r²SCAN predicts that Ba2Ag3InSn4 (P-4m2) has a ΔE_f of -0.5 eV/atom. r²SCAN gives Nb2C3 (Cmcm, No. 63) a ΔE_f of 0.3 eV/atom. HSE gives Ga3AlN2As2 (Pm, No. 6) (remark: doubtful: it includes the strain energy of another functional's geometry) a ΔE_f of -0.3 eV/atom. r2SCAN+rVV10 predicts that a random alloy of MgZnTe (48.9% Mg) (F-43m, No. 216) has a ΔE_f of -0.8 eV/atom. HSE predicts that TaNb2MoC4 (Cm, No. 8) has a ΔE_f of -0.5 eV/atom. r²SCAN gives Ca2Pt4Zn5 (Fmmm) a ΔE_f of -0.7 eV/atom. BEEF-vdW predicts that ordered Ta1.75Nb0.25Mo (I4/mmm, No. 139) has a ΔE_f of -0.1 eV/atom. HSE gives GaHfNbO6 (P4_2nm, No. 102) a ΔE_f of -2.8 eV/atom. r²SCAN gives Zr5Co2Pt (I4/mcm, No. 140) a ΔE_f of -0.4 eV/atom. GGA-PBEsol gives Ti12Ga5C6Te (P-6m2, No. 187) a ΔE_f of -0.8 eV/atom. r²SCAN gives zinc-blende CuBr a ΔE_f of -0.3 eV/atom. In the lab, it shows a formation enthalpy of -25.3 kcal/mol (298 K). r²SCAN predicts that Sr2NiPd3Sb4 (P-4m2, No. 115) has a ΔE_f of -0.7 eV/atom. r2SCAN+rVV10 gives CAsOF7 (P1) a ΔE_f of -2.0 eV/atom. BLYP gives L21 Pd2ZrIn a ΔE_f of -0.6 eV/atom. r²SCAN predicts that Y(HCO2)3 (R3m, No. 160) has a ΔE_f of -1.5 eV/atom. r²SCAN predicts that Sr2CuAgAs2 (P-6m2, No. 187) has a ΔE_f of -0.9 eV/atom. r2SCAN+rVV10 gives K11Cd2Sb5 (P-1, No. 2) a ΔE_f of -0.6 eV/atom. LAK predicts that MnP-type NiSi (Pnma) (remark: doubtful: it includes the strain energy of another functional's geometry) has a ΔE_f of -0.3 eV/atom. In the lab, it shows a formation enthalpy of -86.3 kJ/mol. r²SCAN predicts that TiPt7 (I4/mmm, No. 139) has a ΔE_f of -0.5 eV/atom. PET-MAD-S 1.6 (machine-learned potential) gives LiScAuGa (F-43m, No. 216) a ΔE_f of -0.6 eV/atom. r²SCAN predicts that InTaO2 (P-1, No. 2) has a ΔE_f of -2.1 eV/atom. optPBE-vdW gives Te4Bi3AsSe2 (Cm, No. 8) a ΔE_f of -0.2 eV/atom. r2SCAN+rVV10 gives Na2CeSbSe4 (P2/m, No. 10) a ΔE_f of -1.3 eV/atom. r²SCAN gives HfIr3 (Pm-3m, No. 221) a ΔE_f of -0.9 eV/atom. r²SCAN predicts that VZn2Al8 (C2/m) has a ΔE_f of -0.1 eV/atom. r²SCAN predicts that LaMg2Rh (Cmcm, No. 63) has a ΔE_f of -0.5 eV/atom. r²SCAN gives MnAgZn (P4/nmm, No. 129) a ΔE_f of 0.0 eV/atom. r²SCAN predicts that Na2CrUS4 (P2/m, No. 10) has a ΔE_f of -1.5 eV/atom. r²SCAN predicts that CsNaBi (I4/mmm, No. 139) has a ΔE_f of -0.5 eV/atom. DFT-LDA predicts that NaAlP2Se3S3 (P1, No. 1) (remark: doubtful: it includes the strain energy of another functional's geometry) has a ΔE_f of -0.6 eV/atom. r2SCANh predicts that chalcopyrite ZnSnP2 (I-42d) has a ΔE_f of -0.3 eV/atom. Experiment gives it a formation enthalpy of -86.6 kJ/mol. r2SCAN+U predicts that Pu2O5 (C2/c, No. 15) has a ΔE_f of -3.0 eV/atom.